Calculated properties

Crystal	Symmetry	System	observed	Method	Remark	Result
NaCl-type UN	-	without spin polarization	UN (NaCl type, Fm-3m): density 14.4 g/cm³ (theoretical density); UN (cubic, Fm-3m): cohesive energy 6.68 eV per atom (atomization enthalpy at 298 K, thermochemical cycle)	r2SCAN	-	ρ 14.73 g/cm^3; cohesive energy of the solid 6.48 eV/atom; N(EF) 3.166 per eV per atom
MgAl2GeN4	I-4	-	-	HSE06@PBE	-	computed min. direct gap 4.385 eV
Sr2CoReO6	I4/m	-	-	r2SCAN	not the ground state; doubtful	total magnetic moment per atom 0.2 μ_B/atom
Li2Mg2S3	R-3m	gap: HSE06, wavelength: 589, thickness: 500	-	r2SCAN with independent particles and HSE06's gap, where absorption reaches 1 per μm	by direct transitions alone, 0.27 eV above the indirect gap	photon energy at α = 1 × 10⁴ cm⁻¹ 4.81 eV
LiCr2F6	P1	-	-	r2SCAN+U	-	maximum local magnetic moment 3.13 Bohr magnetons; Js 0.77 T; ferromagnetic stabilization energy relative to the lowest competing magnetic order 2.4 meV per magnetic atom
sodium-doped SnSe with a dopant concentration of 10^18.25 cm⁻³, grown at 310 °C and anion share 1	-	-	-	r2SCAN	in holes, at the solubility limit	base-10 logarithm of the doping limit per cm³ 19.96
(001) Ba2AuGe surface	Imma	-	-	PBE	-	specific surface energy 0.3 J m⁻²
Ga2(CN2)3	R-3c	-	-	HSE06	-	computed smallest direct gap 3.09 eV
ZnGeN2	R-3m	-2.4% equibiaxial strain in (0001)	unstrained ZnGeN2 (Pna21): volume 11.40 Å³/atom (diffraction)	PBE	-	atomic volume 10 Å3/atom
Sc2InN3	P-3m1	(10-10) surface, 11.1 Å film	-	HSE06	-	VBM depth below vacuum 4.0 eV
Li2ZnB2	R-3m	-	-	anisotropic Eliashberg theory in PBEsol	-	Tc obtained by solving the anisotropic Eliashberg equations 19.2 K
Ce2BiON	I-4m2	-	-	r2SCAN	-	computed band gap 0.0 eV
NbNi2ZnSb2	I-42d	-	-	r2SCAN	-	ρ 8.18 g/cm^3; cohesive energy of the solid 3.98 eV/atom; N(EF) 0.79 per eV per atom
K8I7	Fm-3m	-	-	r2SCAN+rVV10	-	computed band gap 0.2 eV
ordered In0.5Ga0.5P0.5As0.5	P3m1	-	-	HSE06	-	computed min. direct gap 0.420 eV
Li2BeGeO4	C222_1	-	-	HSE06	-	computed smallest direct gap 6.38 eV
Cr2SbO6	P42/mnm	-	-	PBE+U	-	ΔHf -2.0 eV/atom
WC-type MoP	-	[11-20] axis strained uniaxially by -1.5%	-	PBEsol	-	minimum optical phonon frequency ω_min at the Γ point (imaginary modes negative) 412.9 cm⁻¹; e-ph coupling constant 0.268; electron mean free path at room temperature 11.38 nm
Na4LiF5	Immm	-	-	DD-r2SCANH	-	DD-r2SCANH minimum direct gap minus fundamental gap 0.00 eV
AgAlTe2	I-42d	-	band gap 2.27 eV (chalcopyrite, 300 K)	HSE06@PBE	-	computed band gap 2.0 eV
LaCuSe2	R-3m	-	LaCuSe2 (monoclinic, P21/c): density 6.65 g/cm³ (X-ray)	r2SCAN	-	ρ 4.472 g/cm^3; average distance from each atom to its closest neighbor 2.431 angstrom; lattice constant a 4.561 angstrom; cell length c 22.28 angstrom; mean distance between the Se site and its first-shell neighbors 2.235 angstrom
BaPtGe3	I4mm	pair: Ge Pt	-	a learned potential	-	lowest two-atom swap energy from a machine-learned potential (MLIP-relaxed cells, no DFT relaxation) 0.72 eV; lowest alternative site-ordering energy with the crystal as zero, by MLIP on cells optimised with the MLIP and not DFT (smallest cells, or any cell when clearly below zero) 150 meV per atom
ordered Ge0.75Si0.25	P3m1	-4.5% equibiaxial strain in (0001)	-	PBEsol	-	atomic volume 20 Å3/atom
LiNb2CS2	P-3m1	-	-	r2SCAN	-	ΔHf -1.2 eV/atom
Sr2SnSe4	Ama2	temperature: 300	-	r2SCAN+rVV10	-	largest principal value of the r2SCAN BTE lattice thermal conductivity tensor at room temperature 0.56 W m-1 K-1; smallest eigenvalue of the κL tensor at room temperature (r2SCAN-BTE) 0.50 W m-1 K-1; κL,max/κL,min at room temperature (r2SCAN, BTE) 1.12; κL (avg., isotopically pure, 300 K, r2SCAN-BTE) 0.54 W m-1 K-1; mean phonon Γ/ω (r2SCAN+vdW, 300 K) 4.3 %; proportion of κ_lat due to interband phonon tunnelling at room temperature (r2SCAN with vdW interactions) 30 %
3C-SiC	F-43m	+2% strain along [001], no Poisson relaxation	unstrained SiC (3C, F-43m): electron mass 0.32 m_e (conductivity)	PBE	-	average electron effective mass 0.30 m₀
CoAl	R-3m	-	CoAl (CsCl type, Pm-3m): bulk modulus 162 GPa	PBEsol	-	bulk modulus B 195 GPa
Na3GaAl2F12	P1	-	-	r2SCAN	-	total magnetic moment per atom 0.0 μ_B/atom
NbRuGe2	I-4m2	-	-	r2SCAN+rVV10	doubtful: it includes the strain energy of another functional's geometry	ΔHf -0.1 eV/atom
wurtzite AlN	P63mc	-	-	PBE	-	orientationally averaged effective hole mass (harmonic average) 0.658 m₀
BeTi2O3	P-62m	-	-	r2SCAN+U	-	ΔHf -2.5 eV/atom
BaThO3	Pnma	-	BaThO3 (phase not stated): density 7.66 g/cm³	r2SCAN	-	ρ 7.58 g/cm^3; energy relative to competing phases 10 meV per atom; cohesive energy of the solid 6.93 eV/atom